{"compound": "RbScCr2O8", "space_group": "P-3m1, trigonal", "method": "r2SCAN", "average volume per atom [Å3/atom]": 17}
{"compound": "Al3Te2", "space_group": "R-3m, rhombohedral", "method": "MACE-MPA-0 (machine-learned potential)", "average volume per atom [Å3/atom]": 24}
{"compound": "w-AlN", "system": "-0.75% biaxial strain in the (11-20) plane", "observed": "unstrained AlN (P63mc): volume = 10.43 Å³/atom (diffraction)", "method": "MEAM (force field)", "average volume per atom [Å3/atom]": 10}
{"compound": "GaAl3N2P2", "space_group": "P3m1, trigonal", "system": "-1.5% biaxial strain in the (11-20) plane", "method": "r2SCAN", "average volume per atom [Å3/atom]": 15}
{"compound": "Cs5BC5", "space_group": "C2221, orthorhombic", "system": "no spin", "method": "r2SCAN+rVV10", "average volume per atom [Å3/atom]": 45}
{"compound": "HgZn4Te5", "space_group": "R3m, rhombohedral", "system": "at 1.5 GPa", "method": "HSE06", "average volume per atom [Å3/atom]": 29}
{"compound": "HfTi3CN2", "space_group": "P1", "method": "PET-OMAD-S (machine-learned potential)", "average volume per atom [Å3/atom]": 11}
{"compound": "Co2RhPt3", "space_group": "Cmmm, orthorhombic", "method": "r2SCAN", "average volume per atom [Å3/atom]": 14}
{"compound": "Cu2PtAl3", "space_group": "Cmmm, orthorhombic", "method": "TM", "average volume per atom [Å3/atom]": 13}
{"compound": "Mg3Zn2O5", "space_group": "Immm, orthorhombic", "system": "at 4 GPa", "method": "rigid-ion Morse (force field)", "average volume per atom [Å3/atom]": 9}
{"compound": "Mn4GaC", "space_group": "I422, tetragonal", "method": "r2SCAN", "remark": "not the ground state; doubtful", "average volume per atom [Å3/atom]": 10}
{"compound": "Sr2CdSb2", "space_group": "Cmc21, orthorhombic", "method": "MACE-MPA-0 (machine-learned potential)", "average volume per atom [Å3/atom]": 34}
{"compound": "SrLiN", "space_group": "I4mm, tetragonal", "method": "r2SCAN", "average volume per atom [Å3/atom]": 16}
{"compound": "Mg4Ti3VN8", "space_group": "R-3m, rhombohedral", "method": "r2SCAN", "average volume per atom [Å3/atom]": 10}
{"compound": "SrZnSi", "space_group": "P63/mmc", "method": "PBEsol+U", "average volume per atom [Å3/atom]": 23}
{"compound": "Ba3LaZr2Ti2N8", "space_group": "C2/m", "method": "r2SCAN+rVV10", "average volume per atom [Å3/atom]": 16}